First-principles data

At the DFT (r2SCAN) level, LiMn2Si in Fm-3m shows a maximum local magnetic moment of 3.39 μ_B, a magnetization of 0.00 T, an unsigned degree of spin polarisation at E_F of 0.00 % and an E(lowest non-FM order) − E(FM) of -100 meV per magnetic atom.
At the DFT (r2SCAN) level, Mn₃Fe in Immm, orthorhombic shows a maximum local magnetic moment of 3.30 μ_B, a magnetization of 0.00 T and an unsigned degree of spin polarisation at E_F of 0.00 %.
At the r²SCAN+rVV10 level, Mn2VTe5 in P-1 shows a maximum local magnetic moment of 4.05 μ_B, a magnetization of 0.51 T, an unsigned degree of spin polarisation at E_F of 81 % and an E(lowest non-FM order) − E(FM) of 35 meV per magnetic atom.
At the DFT (r2SCAN) level, ZrTiCr₂Ge₂ in P-62m, hexagonal shows a maximum local magnetic moment of 2.49 μ_B, a magnetization of 0.46 T, an unsigned degree of spin polarisation at E_F of 16 % and an E(lowest non-FM order) − E(FM) of 113 meV per magnetic atom.
According to r²SCAN+rVV10, MnFeSe₂I in P-1, triclinic (remark: the magnetic order is undecided) has a maximum local magnetic moment of 4.55 μ_B, a magnetization of 0.05 T and an E(lowest non-FM order) − E(FM) of -319 meV per magnetic atom.
According to DFT (r2SCAN), ThIr₃B₂ in P6/mmm, hexagonal (remark: the magnetic order is undecided) has a maximum local magnetic moment of 0.10 μ_B, a magnetization of 0.00 T, an unsigned degree of spin polarisation at E_F of 0.00 % and an E(lowest non-FM order) − E(FM) of -3 meV per magnetic atom.
According to DFT (r2SCAN), FeNi₆Si in Fm-3m, cubic has a maximum local magnetic moment of 3.23 μ_B, a magnetization of 0.83 T, an unsigned degree of spin polarisation at E_F of 59 % and an E(lowest non-FM order) − E(FM) of 28 meV per magnetic atom.
According to r²SCAN+U, Cu4SiO6 in C222 has a maximum local magnetic moment of 0.67 μ_B, a magnetization of 0.00 T and an E(lowest non-FM order) − E(FM) of -24 meV per magnetic atom.
At the DFT (r2SCAN) level, Nb2OF4 in Im-3m (remark: the magnetic order is undecided) shows a maximum local magnetic moment of 0.10 μ_B, a magnetization of 0.06 T and an unsigned degree of spin polarisation at E_F of 27 %.
At the DFT (r2SCAN) level, CoPd₁₁Tl₁₂ in Fmmm, orthorhombic shows a maximum local magnetic moment of 1.84 μ_B, a magnetization of 0.00 T, an unsigned degree of spin polarisation at E_F of 0.00 % and an E(lowest non-FM order) − E(FM) of -20 meV per magnetic atom.
At the r²SCAN+U level, Ca₈Mo₇O₂₈(BO₃) in P1, triclinic (remark: the magnetic order is undecided) shows a maximum local magnetic moment of 0.42 μ_B, a magnetization of 0.02 T and an E(lowest non-FM order) − E(FM) of 0.0 meV per magnetic atom.
In experiments on MnO (Fm-3m), the ordered moment is 5 μB (for Mn, neutron diffraction). According to hybrid DFT (HSE06), B8 MnO has a maximum local magnetic moment of 4.23 μ_B, a magnetization of 0.00 T and an E(lowest non-FM order) − E(FM) of -153 meV per magnetic atom.
According to DFT (r2SCAN), Ni₆TeO₆F₆ in R-3, rhombohedral has a maximum local magnetic moment of 1.66 μ_B, a magnetization of 0.00 T and an E(lowest non-FM order) − E(FM) of -22.6 meV per magnetic atom.
At the r²SCAN+U level, YFeSc₂O₆ in Pnma, orthorhombic (remark: the magnetic order is undecided) shows a maximum local magnetic moment of 3.72 μ_B, a magnetization of 0.00 T and an E(lowest non-FM order) − E(FM) of -0.3 meV per magnetic atom.
At the r²SCAN+U level, IrVO5 in C2/c shows a maximum local magnetic moment of 0.29 μ_B, a magnetization of 0.00 T, an unsigned degree of spin polarisation at E_F of 0.00 % and an E(lowest non-FM order) − E(FM) of -4 meV per magnetic atom.
At the r²SCAN+rVV10 level, Mn₂Sc₂S₅ in P2/c, monoclinic shows a maximum local magnetic moment of 3.84 μ_B, a magnetization of 0.00 T and an E(lowest non-FM order) − E(FM) of -422 meV per magnetic atom.
At the r²SCAN+U level, GdWO₄Br in P-1, triclinic (remark: the magnetic order is undecided) shows a maximum local magnetic moment of 6.87 μ_B, a magnetization of 0.00 T and an E(lowest non-FM order) − E(FM) of 0.0 meV per magnetic atom.
At the DFT (r2SCAN) level, Ti₃Rh₅B₂ in P4/mbm, tetragonal (remark: the magnetic order is undecided) shows a maximum local magnetic moment of 0.31 μ_B, a magnetization of 0.00 T, an unsigned degree of spin polarisation at E_F of 0.00 % and an E(lowest non-FM order) − E(FM) of -8.2 meV per magnetic atom.
According to DFT (r2SCAN), NiAs-type MnSe has a maximum local magnetic moment of 4.33 μ_B, a magnetization of 0.00 T and an E(lowest non-FM order) − E(FM) of -179 meV per magnetic atom.
According to r²SCAN+U, Mn₂O(SO₄) in I4₁/amd, tetragonal has a maximum local magnetic moment of 4.15 μ_B, a magnetization of 0.00 T and an E(lowest non-FM order) − E(FM) of -64 meV per magnetic atom.
At the DFT (r2SCAN) level, Bi₁₆Sn₁₅MoO₅₆ in P-1, triclinic (remark: the magnetic order is undecided) shows a maximum local magnetic moment of 1.05 μ_B and a magnetization of 0.02 T.
At the DFT (r2SCAN) level, Ni₂GaS₃ in Cc, monoclinic shows a maximum local magnetic moment of 1.03 μ_B, a magnetization of 0.00 T, an unsigned degree of spin polarisation at E_F of 0.00 % and an E(lowest non-FM order) − E(FM) of -5 meV per magnetic atom.
At the DFT (r2SCAN) level, Y₆CoNi in Pmc2₁, orthorhombic shows a maximum local magnetic moment of 0.43 μ_B, a magnetization of 0.06 T, an unsigned degree of spin polarisation at E_F of 36 % and an E(lowest non-FM order) − E(FM) of 10 meV per magnetic atom.
According to DFT (r2SCAN), TiFe₇ in Pmmm, orthorhombic has a maximum local magnetic moment of 2.80 μ_B, a magnetization of 1.92 T and an unsigned degree of spin polarisation at E_F of 50 %.
According to DFT (r2SCAN), Sr₃YFeN₄ in P2₁, monoclinic has a maximum local magnetic moment of 2.12 μ_B, a magnetization of 0.00 T and an E(lowest non-FM order) − E(FM) of -33 meV per magnetic atom.
According to r²SCAN+rVV10, NbFe₄Au in F-43m, cubic has a maximum local magnetic moment of 2.57 μ_B, a magnetization of 1.24 T and an unsigned degree of spin polarisation at E_F of 55 %.
At the DFT (r2SCAN) level, Zr8Te in P-6m2 shows a maximum local magnetic moment of 0.24 μ_B, a magnetization of 0.07 T, an unsigned degree of spin polarisation at E_F of 12 % and an E(lowest non-FM order) − E(FM) of 5 meV per magnetic atom.
At the r²SCAN+U level, BeMn₂F₆ in I4₁/acd, tetragonal shows a maximum local magnetic moment of 4.29 μ_B, a magnetization of 0.00 T and an E(lowest non-FM order) − E(FM) of -8 meV per magnetic atom.
According to r²SCAN+U, FeW₇(P₂O₇)₈ in P-1, triclinic has a maximum local magnetic moment of 4.13 μ_B, a magnetization of 0.09 T and an E(lowest non-FM order) − E(FM) of -1 meV per magnetic atom.
Experimentally, MnNi6Al (alloy, Pm-3m) has a saturation moment per atom of 0.4662 μB (vibrating sample magnetometer down to 4.2 K). At the DFT (r2SCAN) level, MnNi₆Al in P4/mmm, tetragonal shows a maximum local magnetic moment of 3.53 μ_B, a magnetization of 0.85 T, an unsigned degree of spin polarisation at E_F of 22.2 % and an E(lowest non-FM order) − E(FM) of 26 meV per magnetic atom.
According to DFT (r2SCAN), Ag₃F₈ in P2₁/c, monoclinic (remark: the magnetic order is undecided) has a maximum local magnetic moment of 0.54 μ_B and a magnetization of 0.08 T.
According to DFT (r2SCAN), YCoGa in Pnma has a maximum local magnetic moment of 1.48 μ_B, a magnetization of 0.00 T, an unsigned degree of spin polarisation at E_F of 0.00 % and an E(lowest non-FM order) − E(FM) of -90 meV per magnetic atom.